| Formula | Symmetry | Case | Theory | Volume [Å³ per atom] | measured |
|---|---|---|---|---|---|
| tetragonal S5 Sc4 Tb1 | No. 87 | - | DFT-PBEsol | 17.8 | - |
| monoclinic Ba1 Mn1 O2 | No. 15 | - | r2SCAN+U | 17.1 | - |
| β-mercuric sulfide | - | - | DFT (LDA) | 24.7 | volume = 25.05 Å³/atom (diffraction) |
| rhombohedral K4 Mg1 O12 Te3 | No. 166 | - | DFT-r2SCAN | 13.6 | - |
| tetragonal Ba1 K2 Nb3 O9 | No. 123 | - | DFT-r2SCAN | 13.1 | - |
| cubic zirconium (Zr) | No. 225 | - | EAM (force field) | 23.3 | Zr (Im-3m): volume = 23.72 Å³/atom (diffraction) |
| rhombohedral scandia (Sc2O3) | No. 167 | - | DFT-r2SCAN | 11.7 | Sc2O3 (Ia-3): volume = 11.89 Å³/atom (296 K, diffraction) |
| GaZrS3 | R3m | - | r2SCAN+rVV10 | 22.3 | - |
| Zr4V2O11 | C2/m | - | DFT-PBE | 13.3 | - |
| fcc lanthanum | - | - | DFT (LDA) | 32.6 | volume = 37.30 Å³/atom (diffraction) |
| Lu | P63/mmc | +1% uniaxial strain along [0001] | PET-OMAD-S (machine-learned potential) | 27.2 | unstrained Lu (P63/mmc): volume = 29.69 Å³/atom (diffraction) |
| monoclinic Ba1 Ge1 P2 S6 | No. 4 | - | DFT-r2SCAN | 25.1 | - |
| Na2SiO3 | Cmc21 | - | DFT-r2SCAN | 12.7 | volume = 12.58 Å³/atom (diffraction) |
| rhombohedral Ac1 F4 La3 O4 | No. 160 | - | DFT-r2SCAN | 16.4 | - |
| tetragonal Al1 B3 N4 | No. 115 | - | DFT-PBEsol | 6.9 | - |
| tetragonal Cd1 Li2 O4 Ti1 | No. 121 | - | DFT-r2SCAN | 11.9 | - |